DFT results

triclinic C$_{10}$H$_{14}$O$_{3}$Se in P-1 was studied in r2SCAN+rVV10, where its carbon 2p occupation number per atom equals 2.7, its centre of gravity of the occupied C 2p states with respect to the top of the valence band equals -5.42 eV, its hydrogen 1s occupation number per atom equals 0.7, its centre of gravity of the occupied H 1s states with respect to the top of the valence band equals -5.50 eV, its oxygen 2p occupation number per atom equals 4.4 and its centre of gravity of the occupied O 2p states with respect to the top of the valence band equals -4.31 eV.

Within r²SCAN, orthorhombic Ti$_{2}$Nb$_{2}$VB$_{6}$ in Cmmm is found to have a PDOS(E$_{F}$) of titanium 3d orbitals per eV per atom of Ti of 0.43, a PDOS(E$_{F}$) of niobium 4d orbitals per eV per atom of Nb of 0.31, a PDOS(E$_{F}$) of vanadium 3d orbitals per eV per atom of V of 0.50 and a PDOS(E$_{F}$) of boron 2p orbitals per eV per atom of B of 0.040.

Within r2SCAN shifted to the HSE06 gap, orthorhombic Cs$_{2}$Al$_{2}$O(OH)$_{6}$ in Aea2 is found to have a direct absorption onset at α = 1 μm⁻¹ of 6.78 eV, a calculated absorption onset energy minus bandgap of 0.41 eV, a direct absorption onset at α = 10 μm⁻¹ of 7.77 eV, a linear absorption coefficient (direct transitions, 589 nm) of 0.00 per μm and a maximum theoretical PV efficiency for a 0.5-micrometer-thick absorber (direct absorption only) of 0.0 %.

Holes in β-SnS in Cmcm was studied in HSE06 with spin–orbit coupling, where its thermoelectric power at 600 K and a carrier density of 1e+18 cm⁻³ equals 442 μV K⁻¹, its thermoelectric power at 600 K and a carrier density of 1e+19 cm⁻³ equals 259 μV K⁻¹ and its thermoelectric power at 600 K and a carrier density of 1e+20 cm⁻³ equals 121 μV K⁻¹.

Within SevenNet-l3i5 (machine-learned potential), tetragonal SmBi$_{2}$O$_{4}$Cl in P4/mmm is found to have an average volume per atom of 17.7 Å3/atom. Experiment gives it a volume of 16.90 Å³/atom (diffraction).

Ba8SrSb6 in R-3 (at 600 K) was studied in r2SCAN+rVV10, where its lattice thermal conductivity along the a axis within a single 100 nm grain equals 0.46 W/(m·K), its intragrain lattice thermal conductivity along b for a grain size of 100 nm equals 0.46 W/(m·K) and its phonon thermal conductivity in the c direction inside one 100 nm grain equals 0.42 W/(m·K).

SrCoGe2O6 in C2/c was studied in r2SCAN+U, where its phonon cut-off frequency ν$_{max}$ equals 877 cm-1, its highest zone-center longitudinal optical phonon frequency equals 852 cm-1, its average phonon frequency equals 367 cm-1, its Debye temperature Θ$_{D}$ based on the mean phonon frequency ⟨ω⟩ equals 705 K, its width of the largest phonon bandgap equals 159 cm-1 and its zero-point vibrational energy equals 68.3 meV per atom.

Within HSE06 with spin–orbit coupling, holes in α-Al2O3 in R-3c is found to have a thermoelectric power at 300 K and a carrier density of 1e+18 cm⁻³ of 728 μV K⁻¹, a thermoelectric power at 300 K and a carrier density of 1e+19 cm⁻³ of 530 μV K⁻¹, a thermoelectric power at 300 K and a carrier density of 1e+20 cm⁻³ of 340 μV K⁻¹ and a thermoelectric power at 300 K and a carrier density of 1e+21 cm⁻³ of 172 μV K⁻¹.